[r²SCAN] KNa2B3O6 (C2/c): density = 2.47 g/cm³, energy above competing phases = 17 meV/atom, cohesive energy = 5.65 eV/atom
[GGA-PBEsol] AlBNP (P3m1), +2.4% biaxial strain in the (0001) plane: strain normal to the (0001) plane = -0.731 %
[GW (G₀W₀@PBEsol)] zinc-blende AlAs (F-43m): theoretical smallest direct gap = 2.893 eV; vs experiment: smallest direct gap = 3.02 eV (at room temperature)
[r²SCAN] RbNiCl3 (P63/mmc): net moment = 0.00 μB/atom
[r2SCAN+D4] HgPtO2 (I41/a), no spin: volume = 14.2 Å³/atom
[r²SCAN] hexagonal MnAs: net moment = 1.83 μB/atom; vs experiment: saturation moment per atom = 1.7 μB (NiAs type)
[GGA-PBE] BaLaTe2 (P63/mmc): density = 5.77 g/cm³, energy above competing phases = 49 meV/atom, cohesive energy = 4.39 eV/atom, states at Fermi level = 0.60 per eV per atom
[r2SCAN+rVV10] Na2BeSnSe4 (C2): density = 4.05 g/cm³, cohesive energy = 3.47 eV/atom
[r2SCAN+rVV10] CaAuSb (P63mc): volume = 24.4 Å³/atom; vs experiment: CaAuSb (P63/mmc): volume = 23.85 Å³/atom (diffraction)
[GGA-PBE] Li5FeO4 (Aea2): net moment = 0.00 μB/atom
[MS2] Sc3InAlN5 (I4mm), (110) face, 6.7 Å thick: surface electron affinity = 2.75 eV
[GGA-PBE] CrNbO4 (I41md): density = 5.24 g/cm³, energy above competing phases = 19 meV/atom, cohesive energy = 6.29 eV/atom
[GGA-PBE] CsAuHg (Cmcm): density = 7.25 g/cm³, cohesive energy = 1.55 eV/atom
[r²SCAN] Pt2Ge3Ir2S5 (P1): volume = 16.5 Å³/atom
[HSE] KFeSe2 (C2/c): theoretical smallest direct gap = 2.098 eV, largest spin moment on one atom = 3.515 μB; vs experiment: ordered moment = 3 μB (for Fe, moment perpendicular to chain)
[an independent-particle absorption spectrum (r2SCAN, shifted to HSE06's gap)] α-Al2O3 (R-3c): photon energy at which absorption reaches 1 per μm = 8.14 eV, electronic permittivity by independent particles = 2.92, long-wave birefringence by independent particles = 0.010, long-wave refractive index by independent particles = 1.71, birefringence at 589 nm, if that lies below the direct gap = 0.010, refractive index at 589 nm, if that lies below the direct gap = 1.72; vs experiment: electronic permittivity = 3.1 (single crystal, 300 K), size of the birefringence = 0.008 (corundum, single crystal, visible), refractive index = 1.768 (sapphire, single crystal, at 587.6 nm)
[r²SCAN] CsCl-type LiAg (Pm-3m) (remark: without LO-TO splitting): top optical phonon = 322 cm-1
[GGA-PBE] CsRh2Pb6 (P4/mbm): net moment = 0.00 μB/atom
[PET-OMAD-S (machine-learned potential)] LiF (Fm-3m), +1% strain applied along the [001] axis: volume = 8.1 Å³/atom; vs experiment: unstrained LiF (Fm-3m): volume = 8.17 Å³/atom (diffraction)
[spin-polarised G₀W₀@r2SCAN (with PBE+U's spin-orbit coupling added)] γ-MnO2 (C2/m), start: r²SCAN: band gap by G0W0 from r2SCAN with spin-orbit coupling = 1.53 eV, splitting of the conduction edge between the spins by G0W0 from r2SCAN with spin-orbit coupling = 0.21 eV, margin from the conduction edge up to the lowest empty d level by G0W0 from r2SCAN with spin-orbit coupling = 0.00 eV
[r²SCAN] MoFeP2 (P63/mmc): density = 6.62 g/cm³, energy above competing phases = 43 meV/atom, cohesive energy = 4.80 eV/atom, states at Fermi level = 0.32 per eV per atom
[r²SCAN] Mg2BiI (R-3m): density-of-states mass of the holes = 2.05 mₑ, holes' distance to the next band at their edge = 0.00 eV, holes' least distance to the next band, among the states near their edge = 0.00 eV, limited density-of-states mass of the electrons = 1.40 mₑ
[r²SCAN] Li2Zn2W3O12 (P1): density = 5.38 g/cm³, energy above competing phases = 92 meV/atom, cohesive energy = 5.53 eV/atom
[r²SCAN] CuInCr4S8 (F-43m): volume = 18.3 Å³/atom